Calculations on orthorhombic BaPd2In3 (Cmcm) with r2SCAN yield a mean Bader effective charge QB of Ba of 1.20 e, a mean Bader effective charge QB of Pd of -0.75 e and a mean Bader effective charge QB of In of 0.10 e. With HSE06, as a correction to r2SCAN+rVV10, we obtain for a monoclinic RbLiSnO2(11-2) slab (C2/m) (remark: a learned potential puts a cut that couldn't be used 0.09 J/m² lower) a surface IP_HSE06 of 3.33 eV and an electron affinity χ of the lowest-energy surface calculated with HSE06 of 0.94 eV. With r2SCAN, we obtain for tetragonal Hf4PdZn3 (P4/mmm) a net spin magnetisation including spin-orbit coupling of 0.67 μB per formula unit. Calculations on orthorhombic ZnInCrS4 (Imma) (at 300 kelvin) with r2SCAN yield a cubic force at classical thermal amplitudes (% of harmonic) of 18, a four-phonon scattering as a percentage of all scattering of heat-carrying phonons of 6 and a coherence contribution to lattice thermal conductivity in percent of 3. With r2SCAN with HSE06 band edges, we obtain for Nb on Hf's site in Hf2ON2 (I4/mmm) (remark: further charges may be stable) an emission FWHM at 300 K for hole capture in charge state 0 of 0.53 eV. With r2SCAN, we obtain for Sc2CrInC (P4/mmm) a mean Bader effective charge QB of Sc of 1.56 e, a mean Bader effective charge QB of Cr of 0.56 e, a mean Bader effective charge QB of In of -1.54 e and a mean Bader effective charge QB of C of -2.15 e. With r2SCAN+D3(BJ), we obtain for an O(S) center (site 1 of 2) in orthorhombic AsS (P2_12_12_1) (1 in every 16 substituted) a substitutional energy of -1.24 eV. Calculations on tetragonal Ti2V2Al (I4/mmm) with r2SCAN yield a wavelength of the reflectance dip of 430 nm and a minimum reflectance of the dip of 50 %. With r2SCAN, we obtain for orthorhombic TaV3Mn4 (Pmmm) a log-log slope of magnetic moment versus volume of 2.67 and a K of 89.4 GPa. Calculations on LaNi2 (Fd-3m) (on the lattice of LaRh2) with r2SCAN yield a near-Fermi-level density of states (DOS, window half-width ≈ 0.2 eV) of 0.571 states/eV per atom and a max. atomic spin moment ms of 0.000 μ_B. With r2SCAN+rVV10, we obtain for C17H11ClO2 (P21) a stiffness matrix element C11 of 23.7 GPa, a stiffness matrix element C12 of 7.9 GPa, a stiffness matrix element C13 of 6.4 GPa, a stiffness matrix element C22 of 17.0 GPa, a stiffness matrix element C23 of 7.9 GPa and a stiffness matrix element C33 of 21.3 GPa. Calculations on orthorhombic As2TeS2 (Pnn2) with r2SCAN+rVV10 yield a formation energy of -0.11 eV per atom. With r2SCAN+rVV10, we obtain for trigonal Fr2MnTe2S6 (P-3c1) an E_hull of 9 meV atom⁻¹, a mass density of 4.63 g/cm3 and an E_form (SOC) of -0.684 eV per atom. With r2SCAN, we obtain for tetragonal ordered Mg0.5Zn2.5Zr2 (P4/mmm) a shear modulus μ of 38.9 GPa, an E-modulus of 103 GPa, a ν of 0.32, a mass density of 6.54 g/cm3, a K of 97.4 GPa and a universal anisotropy of 2.2. With r2SCAN, we obtain for orthorhombic La3Bi7 (Cmmm) a middle principal plasma frequency normalised by the highest of 0.86, a total solar absorptance of a smooth, flat surface of 35 %, a daylight transmittance at a film thickness of 10 nm of 19 %, a plasmonic quality factor −ε1/ε2 at 633 nm of 0.20, a reflectivity at 633 nm of 60 % and a reflectance contrast between polarisations at 633 nm of 5 points. With r2SCAN, we obtain for rhombohedral Pu2H4Se (R-3m) a volume per atom of 13.5 Å³/atom. Calculations on a tetragonal Ba2ZnF6(116) slab (I4/mmm) (outermost layer F, subsurface a half-occupied layer of F and Ba, from the bulk band edges) with HSE06 yield an E_vac − E_CBM of 1.06 eV. Calculations on monoclinic C6H8CuIN2 (P2_1/c) with r2SCAN+rVV10 yield a formation energy of -0.09 eV per atom. With r2SCAN+rVV10, we obtain for orthorhombic CsLaMnS3 (Cmcm) a me* along c of 1.1 m_0, an effective electron mass in the a direction of 3.5 m_0 and an electron effective mass along [010] of 16 m_0. Calculations on PbSeO3 (P21/c) with r2SCAN with spin–orbit coupling yield an energy separation of the spin-split valence bands of 0.00 meV, a k-linear spin-splitting coefficient of the valence band of 0.00 eV Å, a conduction-electron spin splitting of 0.00 meV and a coefficient α of the linear-in-k spin splitting in the conduction band of 0.00 eV Å. With r2SCAN+rVV10, we obtain for Ta0.74Hf0.26O2.37 glass (remark: a learned potential made the glass) a ρ of 8.02 g/cm3. Calculations on an orthorhombic Sc4TeS2(001) slab (Cmcm) (outermost layer ScTe, subsurface Sc and, on the other side, outermost layer Sc, subsurface S, Sc and S) with r2SCAN yield an avg. surface energy γs of 1.03 J/m² and a mean tensile surface stress averaged over in-plane directions of 0.6 N/m. With HSE06, we obtain for triclinic NaScGe2Cl8 (P-1) a computed band-gap energy of 3.99 eV. With PBEsol, we obtain for SrY2Te4 (P2/m) a wavenumber of the lowest-lying optical phonon at the Brillouin zone centre (negative if imaginary) of 46.99 cm-1. Calculations on triclinic Cu2InAlS2Se2 (P1) with SCAN0 yield a computed minimum direct energy gap of 2.655 eV. With HSE06, we obtain for Sc5Sn3P (P63/mcm) a computed band-gap energy of 0.00 eV. With r2SCAN+U, we obtain for tetragonal Sr2FeO3F (P4/nmm) a mass density of 5.04 g/cm3 and an energy above the convex hull of competing phases of 3 meV atom⁻¹. With HSE06, we obtain for a Sn(i) center in CdI2-type SnSe2 (remark: further charges may be stable) an E(2+/4+) - E_VBM of 0.57 eV, an E_CBM - E(2+/4+) of 0.73 eV, an E(+/2+) - E_VBM of 1.22 eV, an E_CBM - E(+/2+) of 0.08 eV, an E(0/+) - E_VBM of 1.28 eV and an E_CBM - E(0/+) of 0.02 eV. Calculations on Ba3Ir3In (Cmcm) with r2SCAN yield a shortest Ir–Ir bond length of 2.50 Å, a shortest Ir–In bond length of 2.78 Å and a shortest Ba–Ir bond length of 3.09 Å. Calculations on monoclinic In2CrF8 (C2/m) with r2SCAN+U (remark: elastically unstable) yield a mass density of 4.90 g/cm3. Calculations on W0.4Ni0.25Si0.1P0.25 glass with r2SCAN (remark: a learned potential made the glass; this method failed its lab check) yield a κ_tot at 600 K of 7.29 W/mK. With SCAN, we obtain for layered perovskite Sr2RuO4 (I4/mmm) an elastic tensor component C33 of 273 GPa, an elastic tensor component C44 of 66.6 GPa and an elastic tensor component C66 of 59.1 GPa. In the lab, it shows a C33 of 257.2 GPa (tetragonal layered perovskite, single crystal, 4 K, resonant ultrasound spectroscopy), a C44 of 69.5 GPa (tetragonal layered perovskite, single crystal, 4 K, resonant ultrasound spectroscopy) and a C66 of 65.5 GPa (tetragonal layered perovskite, single crystal, 4 K, resonant ultrasound spectroscopy).